DFT results

Formula  Symmetry  System  Functional  Result  measured
CaSnSeO6  P312  -  PBEsol  min. optical phonon freq. at Γ (imag. as negative) 124.6 1/cm; relative permittivity ε_r (electronic contribution, averaged over directions) 3.739; directionally averaged long-wavelength refractive index 1.934  -
ZnInAl  P4/nmm  -  r2SCAN  min. optical phonon freq. at Γ (imag. as negative) 58.52 1/cm  -
alpha-Bi2SeO5  -  -  rVV10  min. optical phonon freq. at Γ (imag. as negative) 11.04 1/cm  -
MgTiPt6  P4/mmm  -  PET-OMat-S (machine-learned potential)  min. optical phonon freq. at Γ (imag. as negative) 85.06 1/cm  -
AuCu4  I4/mmm  -  r2SCAN  min. optical phonon freq. at Γ (imag. as negative) 103.4 1/cm  -
YAgOSe  P4/nmm  -  MACE-MPA-0 (machine-learned potential)  min. optical phonon freq. at Γ (imag. as negative) 25.94 1/cm  -
lanthanum diselenide  Immm  -  r2SCAN+D3(BJ)-ATM  min. optical phonon freq. at Γ (imag. as negative) 26.77 1/cm; relative permittivity ε_r (electronic contribution, averaged over directions) 6.644; directionally averaged long-wavelength refractive index 2.578  -
Be3ZnSe4  P-43m  at 7.5 GPa  PET-OMat-S (machine-learned potential)  min. optical phonon freq. at Γ (imag. as negative) 91.30 1/cm  -
Nb2WMo  Fm-3m  -  PBEsol  min. optical phonon freq. at Γ (imag. as negative) 178.5 1/cm  -
Nb2PbC  P6_3/mmc  fixed Nb2GaC cell  r2SCAN  min. optical phonon freq. at Γ (imag. as negative) 67.99 1/cm  -
MgCd2Hg2Te5  R3m  -  PET-OMat-S (machine-learned potential)  min. optical phonon freq. at Γ (imag. as negative) 17.01 1/cm  -
ScZrV2Bi2  I4mm  on the lattice of ScZrV2Sb2  PET-OMAD-S (machine-learned potential)  min. optical phonon freq. at Γ (imag. as negative) 71.89 1/cm  -
MgRuGa  Pmmm  biaxially strained by +0.8% in the (100) plane  MACE-MPA-0 (machine-learned potential)  min. optical phonon freq. at Γ (imag. as negative) 138.4 1/cm  -
Sr5AsP7  Cm  -  r2SCAN  min. optical phonon freq. at Γ (imag. as negative) 52.82 1/cm; relative permittivity ε_r (electronic contribution, averaged over directions) 7.997; directionally averaged long-wavelength refractive index 2.828  -
ScMnRhPt  F-43m  -  r2SCAN  min. optical phonon freq. at Γ (imag. as negative) 136.4 1/cm  -
calcium metaniobate  C2/m  biaxially strained by -0.5% in the (001) plane  PBEsol  min. optical phonon freq. at Γ (imag. as negative) 141.2 1/cm; relative permittivity ε_r (electronic contribution, averaged over directions) 4.292; directionally averaged long-wavelength refractive index 2.072  unstrained CaNb2O6 (Pbcn): refractive index = 2.07 (along a, alpha index)